Calculated properties

At the HSE06 level, BaCa2Ge3O9 [P-1] shows an electronic contribution to the dielectric constant of 3.02, a refractive index of 1.74, a double refraction of 0.030, a below-gap reflectance of 0.073 and an electronic dipole polarizability of 20.6 Å³ per formula unit.
According to HSE06, LaBiO$_{2}$Se [#11] has an electronic contribution to the dielectric constant of 6.17, a refractive index of 2.48, a double refraction of 0.071, a below-gap reflectance of 0.181 and an electronic dipole polarizability of 16.0 Å³ per formula unit.
At the r2SCAN level, BiCu2O2S2Y [P4mm] shows an electronic contribution to the dielectric constant of 8.40, an ε$_{ion}$ of 27.4, a refractive index of 2.90, a double refraction of 0.157, a below-gap reflectance of 0.237 and an electronic dipole polarizability of 21.2 Å³ per formula unit.
According to r2SCAN, cobalt triantimonide skutterudite has an electronic contribution to the dielectric constant of 26.5, an ε$_{ion}$ of 7.34, a refractive index of 5.15, a double refraction of 0.000, a below-gap reflectance of 0.455 and an electronic dipole polarizability of 19.8 Å³ per formula unit. Measurements on it find an electronic permittivity of 25.6 (far-infrared reflectivity).
According to r2SCAN, La$_{2}$OS$_{2}$ [#14] has an electronic contribution to the dielectric constant of 5.74, an ε$_{ion}$ of 13.4, a refractive index of 2.40, a double refraction of 0.067, a below-gap reflectance of 0.169 and an electronic dipole polarizability of 16.7 Å³ per formula unit.
At the HSE06 level, LiBr·H$_{2}$O [#63] shows an electronic contribution to the dielectric constant of 2.77, a refractive index of 1.66, a double refraction of 0.029, a below-gap reflectance of 0.062 and an electronic dipole polarizability of 5.62 Å³ per formula unit.
At the HSE06 level, Na$_{2}$Li$_{3}$FeO$_{4}$ [#58] shows an electronic contribution to the dielectric constant of 2.94, a refractive index of 1.71, a double refraction of 0.022, a below-gap reflectance of 0.069 and an electronic dipole polarizability of 10.0 Å³ per formula unit.
According to r2SCAN, V$_{5}$SbO$_{15}$ [#85] has an electronic contribution to the dielectric constant of 5.98.
At the HSE06 level, CaZnF4 [I41/amd] shows an electronic contribution to the dielectric constant of 2.02, a refractive index of 1.42, a double refraction of 0.035, a below-gap reflectance of 0.030 and an electronic dipole polarizability of 5.32 Å³ per formula unit. When CaZnF4 (I41/a) is measured, the refractive index is 1.465 (at 589 nm, in the basal plane).
According to HSE06, HfFeRhAl [F-43m] has an electronic contribution to the dielectric constant of 28.1, a refractive index of 5.30, a double refraction of 0.000, a below-gap reflectance of 0.466 and an electronic dipole polarizability of 12.4 Å³ per formula unit.
According to r2SCAN, AgB4O6F [C2] has an electronic contribution to the dielectric constant of 2.51, an ε$_{ion}$ of 2.60, a refractive index of 1.58, a double refraction of 0.161, a below-gap reflectance of 0.051 and an electronic dipole polarizability of 11.1 Å³ per formula unit.
According to r²SCAN+U and HSE06, LiVO(PO4) [Pnma] has an electronic contribution to the dielectric constant of 3.39, an ε$_{ion}$ of 6.12, a refractive index of 1.84, a double refraction of 0.160, a below-gap reflectance of 0.088 and an electronic dipole polarizability of 8.87 Å³ per formula unit.
At the HSE06 level, Sr$_{2}$Mn(OH)$_{6}$ [#14] shows an electronic contribution to the dielectric constant of 2.84, a refractive index of 1.69, a double refraction of 0.005, a below-gap reflectance of 0.065 and an electronic dipole polarizability of 13.5 Å³ per formula unit.
According to HSE06, BaZn(CO$_{3}$)$_{2}$ [#148] has an electronic contribution to the dielectric constant of 2.80, a refractive index of 1.67, a double refraction of 0.179, a below-gap reflectance of 0.063 and an electronic dipole polarizability of 11.1 Å³ per formula unit.
At the HSE06 level, gallium antimonate [#109] shows an electronic contribution to the dielectric constant of 3.90, a refractive index of 1.98, a double refraction of 0.079, a below-gap reflectance of 0.107 and an electronic dipole polarizability of 7.57 Å³ per formula unit.
At the HSE06 level, Bi2O2Se [C2/c] shows an electronic contribution to the dielectric constant of 9.58, a refractive index of 3.10, a double refraction of 0.482, a below-gap reflectance of 0.262 and an electronic dipole polarizability of 17.4 Å³ per formula unit. Measurements on Bi2O2Se (I4/mmm) find an electronic permittivity of 13.3 (single crystal, in the basal plane, infrared reflectivity fit).
At the r2SCAN level, Sr4Zr3O10 [I4/mmm] (remark: has imaginary modes) shows an electronic contribution to the dielectric constant of 4.05, a refractive index of 2.01, a double refraction of 0.010, a below-gap reflectance of 0.113, an electronic dipole polarizability of 30.2 Å³ per formula unit and an ω$_{LO}$,max of 754 cm-1.
At the r2SCAN level, BaSrSn [#62] shows an electronic contribution to the dielectric constant of 14.6, an ε$_{ion}$ of 13.1, a refractive index of 3.82, a double refraction of 0.315, a below-gap reflectance of 0.342 and an electronic dipole polarizability of 24.4 Å³ per formula unit.
At the HSE06 level, MgV$_{2}$O$_{5}$ [#63] shows an electronic contribution to the dielectric constant of 3.40, a refractive index of 1.84, a double refraction of 0.062, a below-gap reflectance of 0.088 and an electronic dipole polarizability of 10.7 Å³ per formula unit.
According to r²SCAN and HSE06, Ba3CaRuO6 [R-3c] (remark: has imaginary modes) has an electronic contribution to the dielectric constant of 4.31, a refractive index of 2.08, a double refraction of 0.033, a below-gap reflectance of 0.122, an electronic dipole polarizability of 22.3 Å³ per formula unit and an ω$_{LO}$,max of 589 cm-1.
According to r²SCAN and r²SCAN+rVV10, SrCa2P2 [P-3m1] has an electronic contribution to the dielectric constant of 6.05, an ε$_{ion}$ of 6.85, a refractive index of 2.46, a double refraction of 0.068, a below-gap reflectance of 0.178 and an electronic dipole polarizability of 21.2 Å³ per formula unit.
At the r2SCAN level, BTO [#38] (remark: has imaginary modes) shows an electronic contribution to the dielectric constant of 5.29, a refractive index of 2.30, a double refraction of 0.145, a below-gap reflectance of 0.155, an electronic dipole polarizability of 9.15 Å³ per formula unit and an ω$_{LO}$,max of 720 cm-1. Experiment gives BaTiO3 (Amm2) a refractive index of 2.395 (orthorhombic, at 589 nm, least principal value) and a size of the birefringence of 0.115 (orthorhombic, single crystal, 273 K, n_a - n_b, orthorhombic axes, a polar). Experiment gives BaTiO3 (P4mm) an electronic permittivity of 5.76 (square of refractive index).
At the r²SCAN and r²SCAN+rVV10 level, P2Te4O13 [P21/c] shows an electronic contribution to the dielectric constant of 4.08, an ε$_{ion}$ of 12.7, a refractive index of 2.02, a double refraction of 0.042, a below-gap reflectance of 0.114 and an electronic dipole polarizability of 31.4 Å³ per formula unit.
At the HSE06 level, Mg$_{2}$Ni$_{3}$O$_{8}$ [#12] shows an electronic contribution to the dielectric constant of 6.48, a refractive index of 2.55, a double refraction of 0.705, a below-gap reflectance of 0.190 and an electronic dipole polarizability of 19.3 Å³ per formula unit.